compound; space group; system; method; remark; result; measured
F3In2; C2/m; -; GW (G₀W₀@r2SCAN); -; "computed Eg (direct) 3.67 eV; spectral weight of the quasiparticle peak at the VBM 0.78; quasiparticle residue at the bottom of the conduction band 0.81; computed fundamental gap including spin–orbit effects 2.66 eV; computed SOC-corrected minimum direct gap 3.66 eV"; -
AcB2MoO6; R-3; -; HSE06; -; computed Eg (direct) 4.19 eV; -
Mg4Mo3O12; Pnma; -; HSE06; -; computed Eg (direct) 1.72 eV; -
FeMo3O6; Pc; -; r2SCANh; -; "computed Eg (direct) 0.61 eV; mass density 6.64 g/cm^3; ΔE vs. competing phases 46 meV atom⁻¹"; -
DyK2PmSe4; P2/m; -; HSE06; 4f levels left out; computed Eg (direct) 2.64 eV; -
BaCr3CsF12; C2/c; -; HSE06; -; computed Eg (direct) 5.05 eV; -
AcTeF; P63/mmc; -; HSE06; -; "computed Eg (direct) 2.06 eV; computed fundamental gap including spin–orbit effects 1.73 eV; computed SOC-corrected minimum direct gap 1.73 eV"; -
Co2NbO24P6Ti3; R3; -; HSE06; -; computed Eg (direct) 1.50 eV; -
Cr2NiO8Pb; P-3m1; -; r2SCAN+U; -; "computed Eg (direct) 2.62 eV; computed fundamental gap including spin–orbit effects 2.46 eV"; -
C9H10BrNO4S; P-1; -; HSE06; -; "computed Eg (direct) 4.81 eV; computed fundamental gap including spin–orbit effects 4.73 eV"; -
DyO4V; I4_1/amd; single point on the r2SCAN geometry; DD-r2SCANH; 4f levels left out; computed Eg (direct) 5.54 eV; band gap = 3.72 eV (powder, diffuse reflectance)
Pb(OH)Cl; C2/m; -; HSE06; -; computed Eg (direct) 3.82 eV; -